Computed values

At the GW (G₀W₀@HSE06) level, rock-salt CdS (space group Fm-3m) (-1% biaxial strain in the (001) plane) shows a calculated smallest direct gap of 2.965 eV. Measurements on unstrained CdS (P63mc) find a band gap of 2.42 eV.
According to GLLB-SC, Zn2SeTe (space group R3m) (+3% biaxial strain in the (0001) plane, other dimensions held) has a calculated smallest direct gap of 1.045 eV. In experiments on unstrained ZnSe0.5Te0.5 (alloy, F-43m), the band gap is 2.3 eV.